Computed values

[r2SCAN + SOC] pyrostilpnite silver thioantimonite, free holes: thermopower at 600 K for a doping level of 1e+18 cm⁻³ = 720 μV K⁻¹, thermopower at 600 K for a doping level of 1e+19 cm⁻³ = 522 μV K⁻¹, thermopower at 600 K for a doping level of 1e+20 cm⁻³ = 324 μV K⁻¹, thermopower at 600 K for a doping level of 1e+21 cm⁻³ = 132 μV K⁻¹
[DFT (LDA)] tetragonal In3Rh2Ru (I4/mmm, No. 139): DOS near E_F (about ±0.4 eV) = 0.350 states/eV per atom
[r2SCAN+rVV10] triclinic ordered SiTe0.5S0.5 (P1, No. 1): atomic volume = 25.9 Å³/atom
[r2SCAN+rVV10 shifted to the HSE06 gap] monoclinic F2Ge2O (C2/m, No. 12): RI at 589 nm (vibration direction 22° from a) = 1.92, n_b(589 nm) = 1.96, refractive index (589 nm, 32° from c) = 2.03
[SOGGA] tetragonal NiRu2 (I4/mmm, No. 139): atomic volume = 12.4 Å³/atom
[DFT (r2SCAN)] orthorhombic Al9Gd2Ir3 (Cmcm, No. 63): closest Ir–Al contact distance = 2.55 Å, closest Gd–Al contact distance = 3.05 Å
[DFT (r2SCAN)] barringerite (diiron phosphide): compression modulus = 226 GPa [observed: bulk modulus = 165 GPa (powder)]
[r2SCAN+rVV10] C49 ZrSi2(021) covered by hexagonal Cr2AlC(0001): work of separation W_sep = 4.45 J/m2, shortest interfacial contact distance = 2.24 Å, contact potential difference = -0.12 eV
[DFT (r2SCAN)] monoclinic AsSb3Te6(10-3) surface (P21/m, No. 11) (remark: may be polar): surface energy γ = 0.09 J/m2
[DFT (r2SCAN)] cubic CuIrTiZn (F-43m, No. 216): dip position in the reflection spectrum = 400 nm, reflectivity at the dip = 47 %
[hybrid DFT (HSE06)] Cd0.375Mg0.625GeAs2 (I-42d, No. 122), configurationally random alloy: theoretical E_gap = 1.17 eV
[DFT (r2SCAN)] orthorhombic Nb3Zr (Immm, No. 71): spectral width of the indefinite-permittivity range = 0.00 eV, mean ε2 over 800–2500 nm (interband only, no Drude term) = 46
[r2SCAN with HSE06 band edges] anatase titanium dioxide (I41/amd, No. 141), Fe_Ti (remark: further charges may be stable): ε(0/+1) − E_v = 1.48 eV, E_c − ε(0/+1) = 2.16 eV, ε(-1/0) − E_v = 1.54 eV, E_c − ε(-1/0) = 2.10 eV, ε(-2/-1) − E_v = 3.38 eV, E_c − ε(-2/-1) = 0.25 eV
[DFT (r2SCAN)] monoclinic Fe3Pd2Pt2 (C2/m, No. 12): worst-axis resistivity scaling figure of merit ρ_0 × λ = 16.1 ×10⁻¹⁶ Ω m², degree of spin polarization of the current = 53 %
[r2SCAN+rVV10] orthorhombic silver thiophosphate (Pmn21, No. 31): magnetic moment per atom = 0.00 Bohr magnetons per atom
[HSE06+D3] MoOF3 (Imm2), temperature: 300 (remark: without scattering by spins): lattice thermal conductivity along the most conductive direction at room temperature from the Boltzmann transport equation with HSE06 = 6.55 W/(m·K), mean lattice contribution to the thermal conductivity at room temperature with all elements monoisotopic (Boltzmann equation, HSE06) = 3.26 W/(m·K), a-axis lattice thermal conductivity at room temperature (BTE, HSE06) = 6.55 W/(m·K), lattice contribution to the thermal conductivity along b at room temperature (Boltzmann transport, HSE06 hybrid functional) = 1.59 W/(m·K), c-axis κ_l at room temperature obtained by solving the BTE at the HSE06 level = 1.59 W/(m·K)
[HSE06 + SOC] orthorhombic molybdenum(VI) oxide (Pnma, No. 62), conduction electrons: peak relaxation-time-normalized power factor at room temperature = 26 ×10¹⁰ W/(m K² s), peak relaxation-time-normalized power factor at 600 K = 54 ×10¹⁰ W/(m K² s), peak relaxation-time-normalized power factor at 900 K = 79 ×10¹⁰ W/(m K² s)
[r2SCAN+rVV10] monoclinic K2S7Sb4 (C2/c, No. 15): average on-site IFC (K) = 31 N/m, average on-site IFC (Sb) = 144 N/m, average on-site IFC (S) = 102 N/m
[r2SCAN+rVV10] tetragonal InRbTe2 (I4/mcm, No. 140) (remark: without LO-TO splitting): highest Γ-point phonon frequency = 188 cm-1
[r2SCAN+U+rVV10] monoclinic Cl9Cr2Cs3Sr (C2, No. 5): effective density of states for holes at room temperature = 4.2e+19 cm⁻³, energy offset ΔE to the next same-spin valence band = 0.37 eV, splitting between the highest spin-up and highest spin-down valence states = 2.43 eV
[r2SCAN+rVV10] LaCeN2I (P21/m): energy above the convex hull = 0.0 meV atom⁻¹, cohesive energy per atom = 5.73 eV/atom, ρ_calc = 5.88 g cm⁻³, formation enthalpy with spin-orbit coupling = -1.799 eV/atom
[hybrid DFT (HSE06)] Na2Ag3F8 (P-1): magnitude of the largest Ag magnetic moment within atomic spheres = 0.62 Bohr magnetons, magnitude of the largest F magnetic moment within atomic spheres = 0.13 Bohr magnetons
[r2SCAN+rVV10] monoclinic F8Hg2Rb (C2/m, No. 12): μ_Hg = 0.17 Bohr magnetons
[r2SCAN+rVV10] triclinic Br8CaCeLi2 (P-1, No. 2): closest Li–Br contact distance = 2.48 Å, closest Ce–Br contact distance = 2.74 Å, closest Ca–Br contact distance = 2.83 Å
[r2SCAN+U] Ca2Co3O8 (P-1), (010) surface, ending in O over O and Ca: surface energy γ = 1.07 J/m2
[DFT (r2SCAN)] Pt-for-Ti substitution at the C49-TiSi2(131)//Si(111) interface, 1.3·10¹⁴ at./cm² (remark: another sort of site lies lower; an idealized interface; this method failed its lab check): E_seg (bulk C49-TiSi2 → interface) = -2.33 eV, change in the conduction-band Schottky barrier with dopant segregation (doped − undoped) = -0.15 eV
[DFT (r2SCAN)] orthorhombic Bi2Ir2Zr5 (Cmce, No. 64): plasma frequency ω_p = 2.31 eV, root-mean-square Fermi velocity = 2.44 ×10⁵ m/s, ρ_0 × λ = 24.5 ×10⁻¹⁶ Ω m², smallest intraband plasma frequency = 1.86 eV, largest intraband plasma frequency = 2.56 eV, best-axis ρλ = 19.8 ×10⁻¹⁶ Ω m²
[DFT (r2SCAN)] Sc2Mg3Al2 (Cmmm): unscreened Drude plasma energy = 3.32 eV, minimum Drude plasma frequency over polarization directions = 2.59 eV, first (lowest) plasmon energy = 13.27 eV, negative of the ratio of the real to the imaginary part of the permittivity at 633 nm = 0.56, solar-weighted absorptance of an optically thick sample = 32 %, luminous transmittance T_lum for a 10 nm thin film = 23 %
[SCAN+rVV10] tetragonal PdRhV2 (P4/mmm, No. 123) (remark: doubtful: it includes the strain energy of another functional's geometry): enthalpy of formation = -0.37 eV/atom
[r2SCAN with HSE06 band edges] cubic gallium arsenide, Ru_Ga, optimal growth conditions for forming the defect: formation energy (charge +1, Fermi level at VBM) = 1.54 eV, formation energy (charge 0, Fermi level at VBM) = 2.10 eV, formation energy (charge -2, Fermi level at VBM) = 4.86 eV
[DFT (r2SCAN)] Rh2VSn (I4/mmm): real part of the dielectric constant at a wavelength of 633 nm = 3.2, imaginary part of the dielectric constant at a wavelength of 633 nm = 19
[r2SCAN+SOC] monoclinic AgAu6Fe2 (C2/m, No. 12): DOS near E_F (about ±0.2 eV) = 0.481 states/eV per atom, largest on-site spin moment = 3.327 Bohr magnetons, largest single-atom μ_orb (magnitude) = 0.021 Bohr magnetons